Simulation summary

| compound | space group | system | lab value | method | remark | result |
|---|---|---|---|---|---|---|
| MnHCl3 | P-1 | - | - | r2SCAN+U+rVV10 | - | H quadrupolar coupling magnitude 0.126 MHz; highest nuclear quadrupole resonance frequency of hydrogen 0.095 MHz |
| ThO2 (111)/Nb (110) interface | - | - | - | r2SCAN+rVV10 | - | interlayer distance at the interface 1.58 Å |
| NiRhCu | P3m1 | - | - | r2SCAN + spin-orbit coupling | - | dimensionless magnetic hardness (κ) 2.08; BH_max limit 34 kJ/m³; net spin magnetization 0.42 T |
| AuCu3-type YPd3 | - | - | formation enthalpy = -0.8188 eV/atom (direct synthesis calorimetry) | vdW-DF3-opt2 | - | formation enthalpy -0.9 eV per atom |
| BaZr(BO3)2 | R-3c | - | - | r²SCAN | - | E above hull 0.0 meV atom⁻¹; E_coh 6.89 eV per atom; density 4.37 g/cm3 |
| Mg6ZnVO8 | P4/mmm | - | - | HSE06 | - | max. abs. magnetic moment per V atom (within atomic spheres) 2.20 μB |
| Zr3Zn4Al2 | C2/m | - | - | r²SCAN | - | zirconium 4d occupation number per atom 3.5; zirconium 4d band centre (filled states only, Fermi level at zero) -1.81 eV; zinc 3d occupation number per atom 9.9; zinc 3d band centre (filled states only, Fermi level at zero) -7.35 eV; aluminum 3p occupation number per atom 2.9; aluminum 3p band centre (filled states only, Fermi level at zero) -2.63 eV |
| CaAl2SiO6 | Cc | Li incorporated on the Ca sublattice (Li_Ca) | - | r2SCAN with HSE06 band edges | further charges may be stable | number of unpaired spins in charge state 0 1; number of unpaired spins in charge state -1 0.00 |
| Sm7Rh3 | P63mc | - | - | r²SCAN | - | Sm 5d projected DOS at the Fermi level (states/eV per Sm atom) 1.04; Rh 4d projected DOS at the Fermi level (states/eV per Rh atom) 0.24 |
| sphalerite zinc telluride | - | H interstitial (H_i) | - | HSE06 | - | (+1/-1) thermodynamic transition level above the valence band edge 1.14 eV; (+1/-1) thermodynamic transition level below the conduction band edge 1.10 eV |
| CaLa2Se4 | P2/m | - | - | r2SCAN+rVV10 | - | mean Bader charge on calcium atoms 1.51 e; mean Bader charge on lanthanum atoms 1.84 e; mean Bader charge on selenium atoms -1.30 e |
| ZrGe2 (021)/GeSb2Te4 (0001) | - | - | - | r2SCAN+rVV10 | this method failed a lab check: work of separation | work of separation 0.444 J/m^2 |
| Ce2PaO6 | P-3m1 | - | - | r²SCAN | - | luminous transmittance of a 10 nm thick film 92 %; hyperbolic bandwidth 0.00 eV; average imaginary part of the interband relative permittivity (800–2500 nm) 0.62 |
| In2VO5 | Pna21 | - | - | PBEsol+U | signs depend on the cell's orientation | piezoelectric strain constant d15 1.2 pC/N; piezoelectric strain constant d24 2.1 pC/N; piezoelectric strain constant d31 -0.4 pC/N; piezoelectric strain constant d32 -0.9 pC/N; piezoelectric strain constant d33 0.0 pC/N |
| Ti2Ge3Si | C2221 | neutral Ge vacancy (V_Ge), Ge-rich chemical potential, lattice site 8c, frac. coords. [0.24, 0.17, 0.5] | - | r²SCAN | - | formation energy without structural relaxation 1.98 eV; total magnetic moment change ΔM 0.0 μB |
| TiVC2 | R-3m | - | - | PBEsol | - | total magnetic moment per atom 0.0 μB/atom |
| SrCrIrO6 | P312 | - | - | r2SCAN+U and HSE06 | - | maximum thickness-shear-mode (TSM) coupling coefficient k² 0.6 %; maximum effective transverse piezoelectric stress constant of a clamped thin film 0.35 C m⁻²; highest figure of merit for piezoelectric energy harvesting 0.91 GPa |
| MgMnO2 | P21/m | - | - | r2SCAN+U | - | manganese 3d occupation number per atom 5.2; occupied Mn 3d band centre relative to the VBM -2.55 eV; oxygen 2p occupation number per atom 5.4; occupied O 2p band centre relative to the VBM -3.64 eV |
| VPt6Ag | P4/mmm | - | - | r²SCAN | - | largest spin magnetic moment in an atom-centered sphere 1.17 μB |
| InGaY2N4 | R3m | - | - | PBEsol | - | average electron effective mass 0.14 mₑ |
| PrGdCu2O2S2 | P4mm | - | - | r²SCAN | - | NN Gd–O separation 2.26 Å; NN Pr–O separation 2.34 Å; NN Cu–S separation 2.38 Å |
| SrNb2O4 | Pbcm | interstitial H | - | HSE06 | - | (+1/-1) thermodynamic transition level above the valence band edge 0.40 eV; (+1/-1) thermodynamic transition level below the conduction band edge 1.49 eV |
| amorphous Ge11Se89 (at.%) | - | - | - | r2SCAN+rVV10 | a learned potential made the glass | density 4.19 g/cm3 |
| K2Cr2USe6 | C2/m | - | - | r2SCAN+rVV10 | - | electron effective mass along the a axis 0.75 mₑ; electron mass parallel to the b-axis 0.85 mₑ; effective mass of electrons along the ab-plane normal 7.2 mₑ |
| LiCuIn2Se4 | I-4 | - | - | HSE06 | - | K_HSE06 44.2 GPa; shear modulus (HSE06) 19 GPa; E (HSE06) 50 GPa |
| VZn2 | I4/mmm | - | - | r²SCAN | - | optical absorption per unit volume of a small spherical particle in water between 400 and 700 nm 10 μm²/μm³; optical absorption per unit volume of a small spherical particle in water between 700 and 1350 nm 4.6 μm²/μm³ |
| Cu2HgSnTe3S | Cm | - | - | r2SCAN+rVV10 | - | per-axis rms displacement of Cu atoms from equilibrium at 0 K 0.054 Å; per-axis rms displacement of Hg atoms from equilibrium at 0 K 0.045 Å; per-axis rms displacement of Sn atoms from equilibrium at 0 K 0.040 Å; per-axis rms displacement of Te atoms from equilibrium at 0 K 0.040 Å; per-axis rms displacement of S atoms from equilibrium at 0 K 0.053 Å |
| LaCuS2 | P21/c | - | volume = 20.86 Å³/atom (diffraction) | r²SCAN | - | mean atomic volume 21 Å³/atom |
| Zr6ScGa2O3 | C2/m | - | - | r2SCAN+D3(BJ)-ATM | - | formation enthalpy -1.5 eV per atom |
| chromium metaphosphate | P21/c | T/K = 300 | - | r2SCAN+U | - | lattice thermal conductivity κ_L 2.0 W/(m·K); monoisotopic lattice thermal conductivity 2.0 W/(m·K); lattice contribution to the thermal conductivity with 100 nm grains 1.6 W/(m·K); phonon thermal diffusivity D_ph 1.2 mm²/s; ρc_v 1.71 MJ/(m³ K); heat-capacity-weighted anharmonic phonon linewidth as a percentage of frequency 2.7 |
| TiFeN | P4/nmm | up-down-up-down spin configuration | - | AM05 | - | average DOS within approximately ±0.4 eV of the Fermi level 0.992 states/eV per atom; maximum local spin moment 1.225 μB; ΔE vs. the FM-start solution 229.1 meV per Fe atom |
| Al3Cu3SeS5 | P31m | - | - | r²SCAN | - | formation enthalpy -0.8 eV per atom |